DFT results

Calculations on the (001) surface of CsCo2P2 in I4/mmm (no spin) with PBE yield a surface energy γ of 0.2 J/m^2. Calculations on β-B2O3 in Cmc21 with DD-r2SCANH yield an E_g^dir − E_g (DD-r2SCANH) of 0.22 eV. Calculations on Ti₄N₅ in I4/m, no. 87 with r2SCAN yield a r2SCAN electron-phonon resistivity at 300 K in the lowest-resistivity direction of 63.52 μΩ-cm, a ρ_max/ρ_min over crystal directions in r2SCAN of 1.4, a ρ_ph(77 K) from Ziman's formula with r2SCAN of 11.05 μΩ-cm, a temperature coefficient of the phonon-limited resistivity at 300 K in r2SCAN of 0.404 % per K, a r2SCAN Drude scattering time τ at 300 K of 4.9 fs and an intraband plasma energy at the r2SCAN level of 3.56 eV. Calculations on zincblende ZnTe (external pressure of 1.5 GPa) with SevenNet-l3i5+D3(BJ) (machine-learned potential) yield a volume of 28 A^3/atom. Experimentally, ZnTe (F-43m) at ambient pressure has a volume of 28.08 Å³/atom (diffraction). With PBEsol+DMFT at 600 K, paramagnetic, we obtain for NiAuF6 in R-3 (double counting: following, kelvin: 600) an E_g (DMFT, paramagnetic) of 0.0 eV, a maximum persistent local magnetic moment along one axis in the paramagnetic state (DMFT) of 1.9 μB and a largest instantaneous local magnetic moment along one axis from DMFT of 1.92 μB. Calculations on TaNF in P6₃/mmc, no. 194 with r2SCAN yield a volume of 12 A^3/atom. With r2SCAN, we obtain for Eu₂HfO₄ in Cmce, no. 64 a largest atomic magnetic moment of 6.65 μB, a saturation magnetization of 1.56 T and an energy of the lowest non-ferromagnetic order relative to the ferromagnetic state of 3 meV per magnetic atom. With r2SCAN+rVV10, we obtain for ScPtZn in Pnma a volume of 17 A^3/atom. With r2SCAN+U fit to orders, Monte Carlo, we obtain for rutile FeF₂ (transition: Néel) a Néel temperature T_N from a fit to the energies of magnetic orderings of 58 K. Measurements on it find a Néel temperature of 79 K. Calculations on MgNiO₂ in P4/mmm, no. 123 with r2SCAN+U+rVV10 yield a crystal density of 5.24 g/cm^3 and an energy relative to the most stable decomposition products of -5 meV atom⁻¹. Calculations on CsPd₃TlPb₄ in Pmmm, no. 47 with r2SCAN yield a crystal density of 8.74 g/cm^3, an energy relative to the most stable decomposition products of 152 meV atom⁻¹, an atomization energy per atom of 3.07 eV per atom and a D(E_F) of 0.59 per eV per atom. With SevenNet-l3i5+D3(BJ) (machine-learned potential), we obtain for an atomically thin sheet of Bi₂SSeTe in R3m, no. 160 (thickness 1 layer) a cleavage energy E_cl of 0.4 J/m^2.